In experiments on VSi2 (P6222), the Sommerfeld coefficient is 6.06 mJ/(mol K²) (low-temperature specific heat). Calculations on VSi2 in Fddd with PBEsol+DMFT yield a linear specific heat coefficient γ of 4.401 mJ/(mol K²).

Calculations on orthorhombic CaScNi2Al4 in Amm2 with PBEsol+DMFT yield a linear specific heat coefficient γ of 10.040 mJ/(mol K²).

With PBEsol+DMFT, we obtain for MnP-type VS (biaxially strained by -1.6% in the (010) plane) a linear specific heat coefficient γ of 6.484 mJ/(mol K²).

In experiments on unstrained PdCoO2 (R-3m), the Sommerfeld coefficient is 1.28 mJ/(mol K²). With PBEsol+DMFT, we obtain for PdCoO2 delafossite (uniaxially strained by +1.5% along [0001]) a linear specific heat coefficient γ of 1.524 mJ/(mol K²).

With PBEsol+DMFT, we obtain for tetragonal HfTi2Ga in P4/mmm a linear specific heat coefficient γ of 9.372 mJ/(mol K²).

Calculations on tetragonal Nb2Ru in I4/mmm with PBEsol+DMFT yield a linear specific heat coefficient γ of 8.229 mJ/(mol K²).

Calculations on the (11-20) face of rhombohedral Ir3RhCo4 in R3m (4.0-Å-thick slab) with PBEsol+DMFT yield a linear specific heat coefficient γ of 158.56 mJ/(mol K²).

With PBEsol+DMFT, we obtain for tetragonal ordered Ni2Ge0.5Si0.5 in P4/mmm a linear specific heat coefficient γ of 3.282 mJ/(mol K²).

With PBEsol+DMFT, we obtain for tetragonal CaRuIrSi2 in I-4m2 a linear specific heat coefficient γ of 6.600 mJ/(mol K²).

With PBEsol+DMFT, we obtain for SmCoSb2 in P4/nmm a linear specific heat coefficient γ of 17.704 mJ/(mol K²).

With PBEsol+DMFT, we obtain for ZrCo2P2 in P-3m1 (+1% uniaxial strain along [11-20]) a linear specific heat coefficient γ of 14.330 mJ/(mol K²).

With PBEsol+DMFT, we obtain for tetragonal Ru2CoPt4Cu in P4/mmm a linear specific heat coefficient γ of 93.28 mJ/(mol K²).

Calculations on hexagonal VFeSb in P6_3/mmc (under uniaxial strain of +3% in the [1-100] direction, other dimensions fixed) with PBEsol+DMFT yield a linear specific heat coefficient γ of 19.245 mJ/(mol K²).

With PBEsol+DMFT, we obtain for hexagonal TiFeP in P-62m a linear specific heat coefficient γ of 9.873 mJ/(mol K²).

Calculations on monoclinic ordered FeSi0.5Ge0.5 in P2_1 with PBEsol+DMFT yield a linear specific heat coefficient γ of 8.112 mJ/(mol K²).

Calculations on NiFe2Se4 in C2/m with PBEsol+DMFT yield a linear specific heat coefficient γ of 34.398 mJ/(mol K²).

With PBEsol+DMFT, we obtain for tetragonal LaPdNiSb2 in P4/nmm a linear specific heat coefficient γ of 4.850 mJ/(mol K²).

With PBEsol+DMFT, we obtain for tetragonal ordered Mo0.5W1.5Nb in P4/mmm a linear specific heat coefficient γ of 2.976 mJ/(mol K²).

With PBEsol+DMFT, we obtain for the (10-10) face of hexagonal Co3Ni in P6_3/mmc (8.5-Å-thick slab) a linear specific heat coefficient γ of 90.52 mJ/(mol K²).

With PBEsol+DMFT, we obtain for rhombohedral Ta3Ti3Ge2 in R32 (superlattice, 1/1 stacking) a linear specific heat coefficient γ of 27.192 mJ/(mol K²).

With PBEsol+DMFT, we obtain for Ti3InN in Pm-3m a linear specific heat coefficient γ of 14.655 mJ/(mol K²).

Calculations on MgTi2Pt2 in P4/mbm with PBEsol+DMFT yield a linear specific heat coefficient γ of 7.255 mJ/(mol K²).

As measured, SrMoO3 (Imma) has a Sommerfeld coefficient of 7.9 mJ/(mol K²) (roughly, from the heat capacity, on single crystals). Calculations on orthorhombic perovskite SrMoO3 in Imma with PBEsol+DMFT yield a linear specific heat coefficient γ of 6.005 mJ/(mol K²).

Calculations on hexagonal VWPt6 in P-6m2 with PBEsol+DMFT yield a linear specific heat coefficient γ of 13.952 mJ/(mol K²).

Calculations on Co4CuRuAl2 in Cmmm with PBEsol+DMFT yield a linear specific heat coefficient γ of 68.840 mJ/(mol K²).

With PBEsol+DMFT, we obtain for cubic ordered Zr0.5Ti0.5Zn2 in F-43m ((001) biaxial strain, ε∥ = +2.25%, ε⊥ = 0) a linear specific heat coefficient γ of 20.073 mJ/(mol K²).

Calculations on rhombohedral Co3Sn4 in R-3m with PBEsol+DMFT yield a linear specific heat coefficient γ of 19.292 mJ/(mol K²).

Calculations on BaSrNiBiO6 in I-4m2 with PBEsol+DMFT yield a linear specific heat coefficient γ of 4.00 mJ/(mol K²).

Calculations on the (10-10) face of hexagonal FeCoSi in P-62m (5.1-Å-thick slab) with PBEsol+DMFT yield a linear specific heat coefficient γ of 28.224 mJ/(mol K²).

Calculations on Zr2Ni4GaSb in P-3m1 (-2% uniaxial strain along [1-100]) with PBEsol+DMFT yield a linear specific heat coefficient γ of 11.864 mJ/(mol K²).

Calculations on tetragonal HfMn2AsP in P4/mmm (superlattice, 1/1 stacking) with PBEsol+DMFT yield a linear specific heat coefficient γ of 12.355 mJ/(mol K²).

Calculations on the (110) face of tetragonal Sc3Rh2Al in P4/mmm (4.6-Å-thick slab) with PBEsol+DMFT yield a linear specific heat coefficient γ of 8.436 mJ/(mol K²).